| formula | space group | system | experiment | functional | remark | result |
|---|---|---|---|---|---|---|
| ordered W0.25Mo0.75S0.25Se1.75 | P3m1 | at 1.5 GPa | - | LDA | - | computed smallest direct gap 0.947 eV |
| ordered Cd0.8Hg0.2Te | R3m | - | Cd0.8Hg0.2Te (alloy, F-43m): band gap = 1.05 eV (300 K, optical transmission) | PBEsol0+SOC | - | computed smallest direct gap 1.301 eV |
| Hf2ZrTiO8 | Cmm2 | - | - | LMBJ | - | computed smallest direct gap 3.772 eV |
| chalcopyrite BCuSe2 | - | (100) biaxial strain, ε = +1% | - | r²SCAN | - | computed smallest direct gap 1.785 eV |
| Ca2Sb2O7 | P21 | - | - | r2SCANh | - | computed smallest direct gap 1.938 eV |
| InGa6P4Sb3 | Cm | +1.5% uniaxial strain along [010] | - | r2SCANh | - | computed smallest direct gap 0.878 eV; median energy of the optical transitions 4.326 eV |
| Br6K3La | C2/m | - | - | RS-DDH | - | computed smallest direct gap 7.182 eV |
| FeGa3 | P4_2/mnm | shear strain of +2.25% between the [100] and [001] directions | - | N12 | - | computed smallest direct gap 0.706 eV |
| ordered Cs0.5Rb0.5CaAs | P4mm | - | - | r2SCAN+D3(BJ) | - | computed smallest direct gap 2.019 eV |
| B4N3P | Cm | (001) biaxial strain, ε = -1.5% | - | evGW0@r2SCAN | - | computed smallest direct gap 2.118 eV |
| Hf3S2Se3Te | Cm | two-dimensional structure, 2-layer | - | HSE06+D3 | - | computed smallest direct gap 0.943 eV |
| C8Si5Ti3 | P3m1 | - | - | SCAN | doubtful: the smearing may have much effect on the result | computed smallest direct gap 1.493 eV |
| AuLiS2 | C2/m | - | - | HSEsol | - | computed smallest direct gap 1.794 eV |
| C16H8N2 | P-1 | at 1 GPa | - | HSE06+D3 | - | computed smallest direct gap 2.135 eV |
| cinnabar (HgS) | P3_221 | -0.75% uniaxial deformation along [0001] | unstrained HgS (P3121): band gap = 2.1 eV (red form) | GW (G₀W₀@HSE06) | - | computed smallest direct gap 2.669 eV |
| Br6C18 | Fdd2 | - | - | LDA | - | computed smallest direct gap 1.446 eV |
| CdLi2SiTe4 | I-42m | - | - | LDA | - | computed smallest direct gap 1.183 eV |
| (100)-oriented Ag2GeMgSe4 surface | I-4 | thickness t = 14.8 Å | - | TASK | - | computed smallest direct gap 1.483 eV |
| AlGa2P3 | Cm | - | - | HSE06@PBE | - | computed smallest direct gap 2.495 eV |
| Mg3ZnO4 | Pm-3m | - | - | HSEsol | - | computed smallest direct gap 5.195 eV |
| KCO2H | Cmcm | - | - | HSE06 | - | computed smallest direct gap 6.197 eV |
| ClCs2I3Sr | Immm | - | - | mBJ | - | computed smallest direct gap 5.420 eV |
| F2OSe | P2_1/m | - | - | DD-r2SCANH | - | computed smallest direct gap 8.185 eV |
| zinc-blende GaN | - | +1.6% uniaxial deformation along [110] | unstrained GaN (zinc-blende, F-43m): band gap = 3.27 eV (approximate value) | CAM-B3LYP | - | computed smallest direct gap 5.956 eV; energy relative to the unstrained cell 2.778 meV/atom; uniaxial stress, positive in tension 4.982 GPa |